{"compound": "AlAgPtRu", "space_group": "F-43m, No. 216", "method": "PBEsol+DMFT", "Sommerfeld coefficient [mJ/(mol K²)]": 20.828}
{"compound": "2H-NbSe2", "space_group": "P63/mmc", "system": "+1.5% uniaxial strain along [1-100]", "expt.": "unstrained NbSe2 (2H, P63/mmc): Sommerfeld coefficient 18.51 mJ/(mol K²)", "method": "PBEsol+DMFT", "Sommerfeld coefficient [mJ/(mol K²)]": 8.736}
{"compound": "ordered TaVSi2As1.5P0.5", "space_group": "I4mm, No. 107", "method": "PBEsol+DMFT", "Sommerfeld coefficient [mJ/(mol K²)]": 4.104}
{"compound": "AlAuNb", "space_group": "P6_3/mmc, No. 194", "method": "PBEsol+DMFT", "Sommerfeld coefficient [mJ/(mol K²)]": 6.267}
{"compound": "MoHf3CN3", "space_group": "Pm-3m, No. 221", "method": "PBEsol+DMFT", "Sommerfeld coefficient [mJ/(mol K²)]": 21.120}
{"compound": "GeMoSe3Te", "space_group": "Pm, No. 6", "method": "PBEsol+DMFT", "Sommerfeld coefficient [mJ/(mol K²)]": 9.198}
{"compound": "AlPd2", "space_group": "I4/mmm, No. 139", "method": "PBEsol+DMFT", "Sommerfeld coefficient [mJ/(mol K²)]": 2.217}
{"compound": "ordered Ba0.5Ca0.5Rh3Ge2", "space_group": "P6/mmm, No. 191", "method": "PBEsol+DMFT", "Sommerfeld coefficient [mJ/(mol K²)]": 6.822}
{"compound": "Ca2ZnCuO4", "space_group": "Cmmm", "method": "PBEsol+DMFT", "Sommerfeld coefficient [mJ/(mol K²)]": 1.760}
{"compound": "MoVTe4", "space_group": "P-3m1", "system": "+1% biaxial strain in the (0001) plane", "method": "PBEsol+DMFT", "Sommerfeld coefficient [mJ/(mol K²)]": 20.958}
{"compound": "Ni5CoRu4", "space_group": "P2/m, No. 10", "method": "PBEsol+DMFT", "Sommerfeld coefficient [mJ/(mol K²)]": 102.8}
{"compound": "Pd2Ni6Ru", "space_group": "Immm, No. 71", "method": "PBEsol+DMFT", "Sommerfeld coefficient [mJ/(mol K²)]": 84.267}
{"compound": "AuRh6Co", "space_group": "P4/mmm, No. 123", "method": "PBEsol+DMFT", "remark": "not the ground state", "Sommerfeld coefficient [mJ/(mol K²)]": 64.856}
{"compound": "TiPtSSe3", "space_group": "P3m1", "method": "PBEsol+DMFT", "Sommerfeld coefficient [mJ/(mol K²)]": 1.710}
{"compound": "Pt2VTiSe8", "space_group": "P2/m, No. 10", "method": "PBEsol+DMFT", "Sommerfeld coefficient [mJ/(mol K²)]": 36.31}
{"compound": "Co5Cr", "space_group": "Cmmm, No. 65", "method": "PBEsol+DMFT", "Sommerfeld coefficient [mJ/(mol K²)]": 36.864}
{"compound": "ordered NiS0.5Se1.5", "space_group": "C2/m, No. 12", "method": "PBEsol+DMFT", "Sommerfeld coefficient [mJ/(mol K²)]": 3.492}
{"compound": "Nb2Ta5 (001) surface", "space_group": "I4/mmm, No. 139", "system": "11.5 Å thick film", "method": "PBEsol+DMFT", "Sommerfeld coefficient [mJ/(mol K²)]": 20.216}
{"compound": "RuFe2Sc3Si3", "space_group": "Amm2, No. 38", "system": "-3.6% (001) biaxial strain, out-of-plane dimension fixed", "method": "PBEsol+DMFT", "Sommerfeld coefficient [mJ/(mol K²)]": 14.472}
{"compound": "scandium nickel borocarbide (ScNi2B2C)", "space_group": "I4/mmm, No. 139", "method": "PBEsol+DMFT", "Sommerfeld coefficient [mJ/(mol K²)]": 9.564}
{"compound": "L12-ordered Pt3Ni", "method": "PBEsol+DMFT", "Sommerfeld coefficient [mJ/(mol K²)]": 27.672}
{"compound": "AlMn2Ti", "space_group": "P4/mmm, No. 123", "method": "PBEsol+DMFT", "Sommerfeld coefficient [mJ/(mol K²)]": 50.24}
{"compound": "RuLaGe3", "space_group": "I4mm, No. 107", "method": "PBEsol+DMFT", "Sommerfeld coefficient [mJ/(mol K²)]": 4.585}
{"compound": "WCr4", "space_group": "I4/m", "system": "(110) surface, 4.6 Å film", "method": "PBEsol+DMFT", "Sommerfeld coefficient [mJ/(mol K²)]": 20.745}
{"compound": "VHf2N3 (10-10) surface", "space_group": "P-3m1, No. 164", "system": "10.8 Å thick film", "method": "PBEsol+DMFT", "Sommerfeld coefficient [mJ/(mol K²)]": 11.166}
{"compound": "RhTl2F6", "space_group": "Fm-3m, No. 225", "method": "PBEsol+DMFT", "Sommerfeld coefficient [mJ/(mol K²)]": 26.046}
{"compound": "Co8Fe2Nb", "space_group": "C2/m, No. 12", "method": "PBEsol+DMFT", "Sommerfeld coefficient [mJ/(mol K²)]": 130.8}
{"compound": "MoP", "space_group": "P-6m2", "system": "+1.6% uniaxial strain along [1-100]", "expt.": "MoP (P-6m2): Sommerfeld coefficient 2.38 mJ/(mol K²) (from the heat capacity, on a single crystal)", "method": "PBEsol+DMFT", "Sommerfeld coefficient [mJ/(mol K²)]": 2.094}
{"compound": "Mo2Si", "space_group": "P-31m, No. 162", "system": "biaxially strained by +0.75% in the (0001) plane", "method": "PBEsol+DMFT", "Sommerfeld coefficient [mJ/(mol K²)]": 3.012}
{"compound": "Al7Co2Fe2", "space_group": "C2/m, No. 12", "method": "PBEsol+DMFT", "Sommerfeld coefficient [mJ/(mol K²)]": 39.48}
{"compound": "PtMn2W", "space_group": "P4/mmm, No. 123", "system": "-0.8% uniaxial deformation along [110]", "method": "PBEsol+DMFT", "Sommerfeld coefficient [mJ/(mol K²)]": 26.492}
{"compound": "Pt4Ni4Ga", "space_group": "I4/mmm", "system": "(110) surface, 11.1 Å film", "method": "PBEsol+DMFT", "Sommerfeld coefficient [mJ/(mol K²)]": 63.522}